N12 predicts that PdCo3GeSi3 (R3) has a volume of 12 Å³ per atom.
r2SCAN predicts that KPb5AlO12 (C2/m) has a volume of 15 Å³ per atom.
r2SCAN gives In2ON (P4/mmm) a volume of 14 Å³ per atom.
r2SCAN predicts that Cd2ZnS2Se (Imm2) has a volume of 24 Å³ per atom.
PET-MAD-S 1.6 (machine-learned potential) gives RbClF2 (R-3m) a volume of 26 Å³ per atom.
In experiments on Rb2Cu(SO4)2·6H2O (P21/c), the volume is 11.08 Å³/atom (298 K, diffraction). r2SCAN predicts that Rb2Cu(SO4)2·6H2O (P21/c) has a volume of 11 Å³ per atom.
SOGGA predicts that Hg4Mg3Se2Te5 (R3m) has a volume of 32 Å³ per atom.
PBEsol gives Cd3Zn3O2Te4 (Cm) a volume of 25 Å³ per atom.
r2SCAN predicts that Y2Pd4AuGe3 (P-4m2) has a volume of 19 Å³ per atom.
r2SCAN gives MgTiRhPt (F-43m) a volume of 15 Å³ per atom.
When HfPt (Pm-3m) is measured, the volume is 16.85 Å³/atom (diffraction). HSEsol gives B33 HfPt (Cmcm) a volume of 18 Å³ per atom.
PET-MAD-S 1.6 (machine-learned potential) predicts that Nb3V3C4 (Amm2) has a volume of 11 Å³ per atom.
r2SCAN predicts that Nb3Mn20C6 (Fm-3m) has a volume of 11 Å³ per atom.
LDA predicts that IrSnTe4 (P2/m) has a volume of 26 Å³ per atom.
PET-OMat-S+D3(BJ) (machine-learned potential) predicts that InAl5AsSb5 (P3m1) (at 6 gigapascals) has a volume of 27 Å³ per atom.
r2SCAN predicts that Sc2S3 (C2/m) has a volume of 21 Å³ per atom.